First-principles data

crystal & symmetry & system & method & remark & result & experiment \\
\hline
CoLaSb2 & P4/nmm, #129 & (101)-oriented surface & r²SCAN & - & work function 4.28 eV & - \\
KZnAs & P63/mmc & at 600 K & r2SCAN+rVV10 & - & frequency at 50% cumulative lattice thermal conductivity for 100 nm grains 74 cm⁻¹; frequency at 90% cumulative lattice thermal conductivity for 100 nm grains 158 cm⁻¹ & - \\
OsB2 & P63/mmc, #194 & - & r²SCAN & - & electrical resistivity at 300 K 47.4 μΩ·cm & OsB2 (orthorhombic, Pmmn): resistivity 36 μΩ cm (ceramic, 300 K, four-probe ac resistivity) \\
Mg2Al4Si5O18 & Cccm & neutral Al vacancy (site 2 of 2), 58-atom cell & DFT-LDA & - & net μ_spin per cell 2.998 Bohr magnetons; largest on-site spin moment 0.642 Bohr magnetons & - \\
Cu2Rh4B3 & Amm2, #38 & - & r²SCAN & - & unscreened intraband plasma energy 4.95 eV; minimum Drude plasma frequency over polarization directions 3.33 eV; lowest plasmon energy ħω_pl 23.58 eV; percentage of solar radiation absorbed by an opaque slab 43 %; VLT (10 nm film) 26 %; spectral extent of optical hyperbolicity 0.00 eV & - \\
Re2Th2Si2C & C2/m, #12 & - & HSE06+SOC & - & intrinsic Seebeck coefficient along the direction of highest electrical conductivity at room temperature -26 uV/K; intrinsic Seebeck coefficient along the direction of highest electrical conductivity at 600 K -26 uV/K; intrinsic Seebeck coefficient along the direction of highest electrical conductivity at 900 K -23 uV/K; Seebeck coefficient S of the undoped material at room temperature along the axis of second-highest conductivity -30 uV/K; Seebeck coefficient S of the undoped material at 600 K along the axis of second-highest conductivity -50 uV/K; Seebeck coefficient S of the undoped material at 900 K along the axis of second-highest conductivity -61 uV/K & - \\
Rh5Mn2SiB2 & P4/mbm, #127 & - & r²SCAN & - & mean atoms-in-molecules (AIM) basin volume for Mn 10.6 Å^3; mean atoms-in-molecules (AIM) basin volume for Rh 15.4 Å^3; mean atoms-in-molecules (AIM) basin volume for Si 10.3 Å^3; mean atoms-in-molecules (AIM) basin volume for B 6.9 Å^3 & - \\
RhMg2Ge2 & C2/m, #12 & - & r²SCAN & - & optical reflectivity R at 450 nm 48 %; optical reflectivity R at 550 nm 47 %; optical reflectivity R at 633 nm 52 %; optical reflectivity R at 650 nm 53 % & - \\
WCrCoCaSe6 & P-1, #2 & - & r²SCAN & - & largest atom-resolved magnetic moment 2.80 Bohr magnetons; magnetization 0.00 T; E(lowest non-FM order) − E(FM) -7 meV per magnetic atom & - \\
cubic CsBr(110)/trigonal HfS2(0001) stack & - & - & r2SCAN+rVV10 & - & W_sep 0.230 J m-2; shortest film–substrate distance 3.40 angstrom; interface dipole barrier -0.275 eV & - \\
Al2Ni3B2 & Cmmm, #65 & - & r²SCAN & - & L* 71; CIELAB a* -3; color parameter b* -2; chroma (C*ab) 3 & - \\
LaNiAs2 & I-4m2 & - & r²SCAN & - & C11 171 GPa; C12 73.6 GPa; C13 62.2 GPa; C33 157 GPa; C44 66.6 GPa; C66 69.3 GPa & - \\
ZnCaOSe & P63mc, #186 & - & r²SCAN & - & ν of the strongest IR band 336 cm⁻¹; band strength A of the most intense IR absorption 818 km/mol; total IR intensity 1857 km/mol; maximum polar-mode LO frequency ωLO 605 cm⁻¹ & - \\
Pt2Se2ClF3 & P1 & on the lattice of Pt2Te2ClF3 & HSE & - & calculated Eg 2.60 eV & - \\
ScBr3 & R-3, #148 & p-type conduction & r2SCAN+SOC & - & maximum power factor divided by relaxation time at room temperature 8.6 ×10¹⁰ W/(m K² s); maximum power factor divided by relaxation time at 600 K 19 ×10¹⁰ W/(m K² s); maximum power factor divided by relaxation time at 900 K 24 ×10¹⁰ W/(m K² s) & - \\
monoclinic GaTe & C2/m & +4.5% uniaxial strain along [010] & HSEsol & - & calculated Eg 1.16 eV & unstrained GaTe (layered, C2/m): band gap 1.8 eV (0 K) \\
NbSe2 & P-6m2, #187 & - & r2SCAN+rVV10 & - & nearest-neighbour Nb–Se distance 2.61 angstrom & - \\
MnCaSi & P4/nmm, #129 & - & GW (G0W0 from HSE06) & - & quasiparticle residue at the top of the valence band 0.72; quasiparticle renormalization factor Z at the CBM 0.75 & - \\
Zn3Ga4 & R-3 & - & r²SCAN & - & nearest-neighbour Zn–Ga distance 2.66 angstrom; dNN(Ga–Ga) 2.76 angstrom & - \\
K4B10O15(OH)4 & C2/c & - & HSE & - & calculated Eg 7.01 eV & - \\
Al3RuHf3Ge2 & P-62m, #189 & - & r²SCAN & - & optical reflectivity R at 450 nm 50 %; optical reflectivity R at 550 nm 51 %; optical reflectivity R at 633 nm 54 %; optical reflectivity R at 650 nm 54 % & - \\
ZnNa2B6O11 & C2/c, #15 & - & r²SCAN & - & C44 9.0 GPa; C55 10.3 GPa; C66 26.9 GPa; C15 0.6 GPa; C25 -6.9 GPa; C35 -14.1 GPa & - \\
Rh6MoV & P4/mmm, #123 & - & r²SCAN & - & E_form -0.31 eV/atom & - \\
InAl3N3Sb & Pm & - & r²SCAN & - & V/N 16.1 Å³ per atom & - \\
VRb2F6 & Immm, #71 & - & HSE & - & calculated Eg 3.32 eV & - \\
Al3Mo2 & I4/mmm, #139 & (001)-plane biaxial strain: +2.4%, cell clamped out of plane & HISS & - & N(E) within ~0.2 eV of EF 0.276 states/eV per atom; elastic strain energy 20.54 meV per atom; direction-averaged in-plane stress σip (positive for tension) 8.549 GPa & - \\
zinc-blende BeTe(110) deposited on tetragonal CuGaSe2(110) & - & - & HSE & this method missed its lab check & band offset CBM(BeTe) − CBM(CuGaSe2) 1.31 eV & - \\
Lu5CsSe8 & C2/m, #12 & - & r2SCAN+rVV10 & - & energy spacing of the two uppermost valence bands 0.00 eV & - \\
Ga6Ge5 & R-3c & - & r²SCAN & - & E_form 0.07 eV/atom & - \\
MnCuK2S4 & Fddd, #70 & - & r²SCAN & - & mean atoms-in-molecules (AIM) basin volume for K 21.5 Å^3; mean atoms-in-molecules (AIM) basin volume for Cu 13.4 Å^3; mean atoms-in-molecules (AIM) basin volume for Mn 10.2 Å^3; mean atoms-in-molecules (AIM) basin volume for S 31.9 Å^3 & - \\
P-31m BaSb2O6(11-20) on R-3 La4Ti3O12(0001) & - & - & r2SCAN+rVV10 & - & W_sep 1.37 J m-2; shortest film–substrate distance 2.04 angstrom; interface dipole barrier 2.03 eV & - \\
ZnAgPO4 & I-4, #82 & - & r2SCAN shifted to the HSE06 gap & - & RI at 589 nm (polarization ⊥ c) 1.69; c-axis refractive index at 589 nm 1.68 & - \\